First-principles data

1. monoclinic barium niobium oxide BaNb2O6 [C2/m, #12], uniaxial strain ε = -2.4% along [001]: HISS+SOC (remark: without LO-TO splitting) highest-frequency Γ mode without LO–TO splitting 908 cm-1
2. HfPt2 [I4/mmm]: DFT-r2SCAN (remark: without LO-TO splitting) highest-frequency Γ mode without LO–TO splitting 155 cm-1
3. orthorhombic Sc2Se2Te [Immm, #71]: HISS (remark: without LO-TO splitting) highest-frequency Γ mode without LO–TO splitting 270 cm-1
4. trigonal cesium potassium arsenide CsK5As2 [P3m1, #156]: DFT-PBEsol (remark: without LO-TO splitting) highest-frequency Γ mode without LO–TO splitting 135 cm-1
5. hexagonal Li-Ni compound Li5Ni [P-62m, #189]: DFT-r2SCAN (remark: without LO-TO splitting) highest-frequency Γ mode without LO–TO splitting 435 cm-1
6. Pt2Ni2CuRu3 [Fmmm], +1% biaxial strain in the (001) plane: PET-MAD-S 1.6 (machine-learned potential) (remark: without LO-TO splitting) highest-frequency Γ mode without LO–TO splitting 258 cm-1
7. tetragonal Na3PO4 [I-42m, #121]: DFT-r2SCAN (remark: without LO-TO splitting) highest-frequency Γ mode without LO–TO splitting 1003 cm-1
8. orthorhombic tantalum vanadium oxide TaVO5 [Pnma, #62]: DFT-r2SCAN (remark: has imaginary modes; without LO-TO splitting) highest-frequency Γ mode without LO–TO splitting 1071 cm-1
9. cubic nickel titanium fluoride NiTiF6 [Fm-3m, #225]: r²SCAN+U (remark: has imaginary modes; without LO-TO splitting) highest-frequency Γ mode without LO–TO splitting 686 cm-1
10. orthorhombic titanium nitride Ti4N [Cmmm, #65]: MACE-MPA-0 (machine-learned potential) (remark: without LO-TO splitting) highest-frequency Γ mode without LO–TO splitting 495 cm-1
11. elpasolite Cs2NaLaBr6 [Fm-3m]: r²SCAN+rVV10 (remark: has imaginary modes; without LO-TO splitting) highest-frequency Γ mode without LO–TO splitting 193 cm-1
12. CuAu-ordered InCuS2, (100) biaxial strain, ε = +1%: DFT-PBEsol (remark: without LO-TO splitting) highest-frequency Γ mode without LO–TO splitting 299 cm-1; vs lab value: unstrained InCuS2 (I-42d): highest zone-centre phonon = 328 cm⁻¹ (infrared spectroscopy)
13. hexagonal Sc-Ir-Hg compound Sc3Ir2Hg3 [P-62m, #189]: DFT-PBEsol (remark: without LO-TO splitting) highest-frequency Γ mode without LO–TO splitting 266 cm-1
14. Co2NiAl2 [R3m]: DFT-HSE06 (remark: doubtful; without LO-TO splitting) highest-frequency Γ mode without LO–TO splitting 343 cm-1
15. B2 IrAl [Pm-3m], -2.25% uniaxial strain along [001], other dimensions held: DFT-PBEsol (remark: without LO-TO splitting) highest-frequency Γ mode without LO–TO splitting 310 cm-1
16. cubic Mg-Rh-Zn-Ga compound MgRhZnGa [F-43m, #216]: DFT-PBEsol (remark: without LO-TO splitting) highest-frequency Γ mode without LO–TO splitting 293 cm-1